When AgRhS2 (space group P63/mmc) is calculated with r2SCAN meta-GGA, the average Ag Bader charge is 0.32 e, the average Rh Bader charge is 0.64 e and the average S Bader charge is -0.48 e.
When the Co(0001)/TaN-terminated Ta2N(11−21) interface is calculated with r2SCAN+rVV10 (remark: this method failed its lab check), the work of separation W_sep is 4.26 J/m², the adhesion work (no more than twice the surface energy of the metal) is 4.26 J/m² and the contact angle is 48 °.
We ran r2SCAN meta-GGA on CsCl-type HgLa and found that its formation energy is -0.58 eV per atom.
When Sc_{W} in O12Sc2W3 (space group Pbcn) (Wyckoff position 8d at (0.14, 0.4, 0.38)) is calculated with r2SCAN with HSE06 band edges (remark: further charges may be stable), the no. of unpaired e⁻ (charge +3) is 2, the no. of unpaired e⁻ (charge +2) is 1, the no. of unpaired e⁻ (charge 0) is 1, the no. of unpaired e⁻ (charge -1) is 0.00 and the no. of unpaired e⁻ (charge -3) is 0.00.
When NiIrPt (space group P4/nmm) is calculated with r2SCAN meta-GGA, the plasma frequency is 6.07 eV, the square root of the mean-square Fermi velocity is 4.31 ×10⁵ m/s, the ρ_0λ product is 6.39 ×10⁻¹⁶ Ω m², the smallest principal plasma frequency is 5.10 eV, the maximum plasma energy ħω_p is 6.50 eV and the best-axis ρλ is 5.55 ×10⁻¹⁶ Ω m².
When the (001) facet of Ag2Ca3Pd (space group P4/mmm) (terminated by Ca over Pd) is calculated with r2SCAN meta-GGA, the WF is 2.81 eV.
We ran HSE06 hybrid DFT on Cl2Cu3O4Sr2 (space group I4/mmm) and found that its optical permittivity ε_opt is 3.61, its refractive index (RI) is 1.90, its optical birefringence is 0.261, its R (below E_g) is 0.096 and its electronic polarisability is 21.0 Å³ per formula unit.
We ran r2SCAN meta-GGA on Mg6CrS8 (space group Fm-3m) and found that its formation energy is -1.45 eV per atom.
When Ag2F8RhTl (space group P2/m) is calculated with r2SCAN meta-GGA, the r2SCAN band gap without spin-orbit coupling is 0.45 eV.
When B11 AgZr is calculated with r2SCAN meta-GGA, the calculated energy gap is 0.00 eV.
We ran r2SCAN with HSE06 band edges on S on O's site in In2O(PO4) (space group P-1) (site 2i at 0.26 0.99 0.04) and found that its (0/1+) defect level above the top of the valence band is 1.09 eV and its (0/1+) defect level below the bottom of the conduction band is 2.26 eV.
We ran TASK on GaSb (space group P42/mnm) and found that its calculated E_g^dir is 0.721 eV. In the lab, GaSb (zinc blende, F-43m) shows a band gap of 0.72 eV (300 K, optical absorption).
When GaO4Ta (space group Pnc2) (300 K) is calculated with r2SCAN meta-GGA, the median mean free path Λ of thermal energy carriers is 41 nm, the median heat-carrier speed is 3.0 km/s and the median phonon lifetime (heat-carrying modes) is 10 ps.
We ran r2SCAN meta-GGA on B4PtY (space group I4/mmm) and found that its shear modulus is 128 GPa, its elastic modulus is 318 GPa, its negative ratio of transverse to axial strain is 0.24, its volumetric mass density is 8.17 g/cm3, its B is 207 GPa and its elastic anisotropy index Aᵁ is 0.39.
When Ba3Lu2TcO9 (space group P-3m1) is calculated with r2SCAN meta-GGA, the magnitude of C_Q(Tc) is 36.2 MHz and the highest Tc NQR frequency is 6.03 MHz.
We ran r2SCAN meta-GGA on As3B4P (space group Pmc21) and found that its volumetric mass density is 4.72 g/cm3, its energy above the lowest-energy combination of other phases is 31 meV/atom and its crystal binding energy relative to isolated atoms is 4.77 eV per atom.
When HfTi2Nb3 (space group P-1) is calculated with r2SCAN meta-GGA, the plasma frequency is 3.35 eV, the square root of the mean-square Fermi velocity is 2.44 ×10⁵ m/s, the ρ_0λ product is 11.7 ×10⁻¹⁶ Ω m², the smallest principal plasma frequency is 3.00 eV, the maximum plasma energy ħω_p is 3.67 eV and the best-axis ρλ is 9.90 ×10⁻¹⁶ Ω m².
We ran r2SCAN meta-GGA on Ca3O7Sn2 (space group Cmc21) and found that its average Ca vibrational frequency ω_av is 223 cm⁻¹, its average Sn vibrational frequency ω_av is 216 cm⁻¹ and its average O vibrational frequency ω_av is 409 cm⁻¹.
When C18H4F4N4Se4 (space group P-1) (on the lattice of C18H4F4N4S4) is calculated with r2SCAN+D3(BJ) (remark: doubtful), the effective mass of electrons is 1.64 m0.
When Ca2Cu15Ga2 (space group R-3m) is calculated with r2SCAN meta-GGA, the calcium electric field gradient (V_zz) is 0.77 ×10²¹ V/m², the Ca-site field-gradient asymmetry parameter is 0.00, the magnitude of C_Q(Ca) is 0.761 MHz, the highest Ca NQR frequency is 0.163 MHz, the gallium electric field gradient (V_zz) is -2.26 ×10²¹ V/m² and the Ga-site field-gradient asymmetry parameter is 0.00.
We ran r2SCAN meta-GGA on Li2BeH4 (space group P21/c) and found that its average Li vibrational frequency ω_av is 289 cm⁻¹, its average Be vibrational frequency ω_av is 515 cm⁻¹ and its average H vibrational frequency ω_av is 1080 cm⁻¹.
When GeHf3O8 (space group P-43m) is calculated with DD-r2SCANH with spin-orbit coupling, the excess of the smallest direct bandgap over the fundamental bandgap at the DD-r2SCANH level is 0.03 eV.
When CsF7InLu (space group Amm2) is calculated with HSE06+BSE (remark: doubtful), the binding energy of the lowest zero-momentum exciton is 1.810 eV, the lowest dipole-allowed exciton energy is 5.714 eV and the n at 589 nm including e–h interaction is 1.600.
We ran r2SCAN meta-GGA on AgMgO8S2 (space group C2/m) and found that its average Ag Bader charge is 1.17 e, its average Mg Bader charge is 1.80 e, its average S Bader charge is 4.11 e and its average O Bader charge is -1.40 e.
When the (001) surface of ScTaB4 (space group Immm) is calculated with r2SCAN meta-GGA, the surface energy γ is 3.83 J/m².
When AlInO6W (space group P-31c) is calculated with r2SCAN meta-GGA, the energy spacing of the two uppermost valence bands is 0.00 eV.
When H2LiO3P (space group Pna21) is calculated with r2SCAN meta-GGA, the powder d_eff is 0.23 pm/V, the largest second-harmonic generation d coefficient for all-parallel polarisations is 0.46 pm/V and the Miller δ is 0.098 pm/V.
When Ag2BaF6 (space group P-31m) is calculated with r2SCAN meta-GGA, the shortest Ag–F distance is 2.21 Å and the shortest Ba–F distance is 2.63 Å.
When Ca3YLu2Co6 (space group Cmmm) is calculated with PET-OMat-S (machine-learned potential), the formation energy is 0.12 eV per atom.
When Pt3Sn2 (space group Cmcm) is calculated with r2SCAN meta-GGA, the average Pt Bader charge is -0.68 e and the average Sn Bader charge is 1.02 e.
We ran DFT-LDA on As2GaIn2Sb (space group P3m1) (+1.6% [0001] uniaxial strain, lateral dimensions fixed) and found that its DOS near E_F (about ±0.2 eV) is 0.073 states/eV per atom.
We ran r2SCAN meta-GGA on EuAu2GeSi (space group I4mm) and found that its magnetic moment per atom is 0.00 μB/atom.